1. D022 Mn3Ga in I4/mmm: GGA-PBEsol density of states within about 0.4 eV of the Fermi energy 0.854 states/eV per atom, spin polarization P close to the Fermi level -43.65 %, maximum atom-resolved spin moment 2.487 Bohr magnetons; vs measured: ordered moment = 3.29 μB (D0_22, for Mn, 2b site, total magnitude, tilted 21 deg from c-axis, neutron diffraction)
2. IrRh₃O₈ in C2/m, neutral O vacancy (site 3 of 3), 24-atom simulation cell: GGA-PBE density of states within about 0.4 eV of the Fermi energy 0.589 states/eV per atom
3. Ni₃CoSi₄ in Pmc2₁, +2.4% biaxial (001) strain at constant perpendicular cell length: r²SCAN density of states within about 0.4 eV of the Fermi energy 0.300 states/eV per atom
4. AlNb₃C₂ in P6₃/mmc, -1.5% [0001] uniaxial strain: SCAN density of states within about 0.4 eV of the Fermi energy 0.283 states/eV per atom
5. Ag in Fm-3m: GGA-PBEsol (remark: doubtful: the k-mesh, or the interpolation on it, may be too coarse) density of states within about 0.4 eV of the Fermi energy 0.301 states/eV per atom
6. ordered Hf₀.₅Zr₀.₅C in P4/mmm: GGA-PBE density of states within about 0.4 eV of the Fermi energy 0.151 states/eV per atom, mixing energy relative to ZrC and HfC in the Fm-3m structure 1.712 meV atom⁻¹
7. hR3-CaSi₂, at a (0001) biaxial strain of -1.2%: LDA (VWN) (remark: doubtful) density of states within about 0.4 eV of the Fermi energy 0.230 states/eV per atom
8. MoTaSe4 in P-6m2: DFT-LDA density of states within about 0.4 eV of the Fermi energy 0.366 states/eV per atom
9. pyrite-type PdSe₂, neutral Se vacancy, 24-atom simulation cell: revPBE density of states within about 0.4 eV of the Fermi energy 0.595 states/eV per atom
10. cubic TaC: GGA-PBEsol density of states within about 0.4 eV of the Fermi energy 0.310 states/eV per atom, free-carrier plasma energy averaged over all directions 8.287 eV, (ρλ)_avg over directions 6.964 10⁻¹⁶ Ω m²; vs measured: plasma energy = 7.9 eV (fit to optical phase data)
11. TiTa3C4 in Pmmm: BLYP density of states within about 0.4 eV of the Fermi energy 0.314 states/eV per atom
12. Zr3MoC4 in R-3m: r²SCAN density of states within about 0.4 eV of the Fermi energy 0.239 states/eV per atom